Calculated properties

Crystal, Symmetry, System, Theory, Result, measured
NiRuOF7, C2/m, -, r2SCAN+U, crystal density 3.71 g cm⁻³; energy above the lowest-energy combination of other phases -11 meV per atom, -
Rb3GaF6, Fm-3m, -, r2SCAN meta-GGA, optical permittivity ε_opt 2.04; wavenumber of the lowest optical phonon at the Γ point -73 cm⁻¹; wavenumber of the highest vibrational mode at the Brillouin zone center with TO–LO splitting 552 cm⁻¹, -
LuPtSi, Pnma, -, GGA-PBE, crystal density 12.24 g cm⁻³; energy above the lowest-energy combination of other phases -57 meV per atom; E_coh 5.93 eV per atom; DOS(EF) 0.39 per eV per atom, -
Sn3O4, P21/c, -, HSE06 hybrid DFT, calculated bandgap energy 2.76 eV, "Sn3O4 (P21/c): band gap 2.46 eV (powder, nanostructure, UV-vis diffuse reflectance)"
cubic diamond (C), -, "ε_[001] = +0.8%, uniaxial", PET-OMAD-S (machine-learned potential), atomic volume 5.6 Å³/atom, "unstrained C (Fd-3m): volume 5.67 Å³/atom (293 K, diffraction)"
SbSeCl9, C2/m, -, r2SCAN+D4, atomic volume 29.9 Å³/atom, -
GeSiO4, I-4, -, GGA-PBE, "calculated direct gap Eg,dir 4.590 eV", -
LiScZn4, Pmmm, -, r2SCAN+rVV10, crystal density 5.45 g cm⁻³; energy above the lowest-energy combination of other phases 53 meV per atom; E_coh 2.35 eV per atom; DOS(EF) 0.32 per eV per atom, -
SnSe2, -, two-dimensional crystal, RPBE, electron affinity (EA) 5.18 eV, -
TaNbW2, P4/mmm, -, GGA-PBEsol, bulk elastic modulus 257 GPa, -
Cs2Cd3Nb2S9, P1, -, G0W0 with the Bethe-Salpeter equation (from r2SCAN), calculated Eg^opt (G0W0+BSE) 2.66 eV; energy of the lowest-lying direct excitonic state at the G₀W₀+BSE level 2.66 eV; calculated exciton binding energy included in the optical gap 0.93 eV, -
beta-Si3N4, P63/m, "(0001) surface, 7.3 Å film", HSE06@PBE, surface ionization potential 6.68 eV, -
KCuP, P63/mmc, -, PET-OMAD-S (machine-learned potential), frequency of the lowest Γ-point optical mode (negative values denote imaginary frequencies) 52.86 cm⁻¹, -
NaNiAs, P4/nmm, -, r2SCAN meta-GGA, atomic volume 17.8 Å³/atom, -
YMg, Pm-3m, lattice fixed to that of YZn, PET-OMAD-S (machine-learned potential), Voigt–Reuss–Hill shear modulus 30.94 GPa; Hill-averaged Young's modulus 82.04 GPa; elastic constant C11 91.67 GPa; elastic constant C12 71.95 GPa; elastic constant C44 63.24 GPa; ν (Hill average) 0.326, -
EuIF, P4/nmm, -, r2SCAN+rVV10, crystal density 6.40 g cm⁻³; energy above the lowest-energy combination of other phases -77 meV per atom; E_coh 4.65 eV per atom, -
LiBiSb2, P4/mmm, -, GGA-PBEsol, crystal density 7.34 g cm⁻³; DOS(EF) 0.43 per eV per atom, -
Ag2ZnSnS4, I-4, -, r2SCAN meta-GGA, crystal density 4.77 g cm⁻³; energy above the lowest-energy combination of other phases -12 meV per atom; E_coh 3.28 eV per atom, "density 4.822 g/cm³ (pirquitasite, X-ray density, natural mineral)"
CaAuSb, P63/mmc, -, r2SCAN+rVV10, principal component of the electric field gradient at the calcium nucleus 0.31 10²¹ V/m²; field-gradient asymmetry (Vxx − Vyy)/Vzz at the Ca nucleus 0.00; highest ⁴³Ca NQR frequency 0.07 MHz; ⁴³Ca quadrupolar coupling constant 0.31 MHz, -
NaScO2, Fd-3m, gap: G0W0, the Bethe-Salpeter equation (on r2SCAN's bands), "S1 exciton binding energy (BSE) 0.805 eV; energy of the first bright exciton relative to the lowest singlet exciton 441 meV; energy difference ΔE between the first non-dark singlet state and the lowest singlet state 31 meV; total oscillator strength of the lowest bright exciton 6.61 per nm³; f_osc (first bright exciton, optimal polarization) 6.6 per nm³; singlet–triplet energy gap ΔEST 50.8 meV", -
ScCu2N2Cl, P-6m2, -, GGA-PBEsol, frequency of the lowest Γ-point optical mode (negative values denote imaginary frequencies) 48.38 cm⁻¹, -
Na-doped SnSe (10^19.95 cm⁻³) grown at 500 °C with an anion share of 0.98, -, -, VASP (PBEsol with hybrid band edges), decimal logarithm of the hole number density per cubic centimetre 19.95; acceptor level above the valence band maximum 0.00163 eV; log₁₀ of the charge carried by compensating defects in e per cm³ 15.97; dopant chemical potential relative to saturation -0.0356 eV, -
LiCd4P3, I-4m2, temperature: 300, "PET-OMAD, anharmonic (SCPH) (on a structure that the potential relaxed and DFT didn't)", "lowest static phonon frequency in the supercell at room temperature (SCPH, machine-learned potential) 13 cm⁻¹; static-limit frequency of the lowest-lying mode that doubles the unit cell, from SCPH at room temperature with a machine-learned force field 14 cm⁻¹; lowest static optical phonon frequency at Γ, if that mode is polar (SCPH, ML potential, 300 K) 32 cm⁻¹; SCPH anharmonicity score at room temperature computed with a machine-learned interatomic potential 0.37; MLIP-based SCPH lattice vibrational free energy at room temperature -37.4 meV per atom; lowest temperature of dynamical stability from SCPH with an MLIP 0.0 K", -
ZrLiSiAs, P4/nmm, -, SevenNet-l3i5 (machine-learned potential), frequency of the lowest Γ-point optical mode (negative values denote imaginary frequencies) 80.30 cm⁻¹, -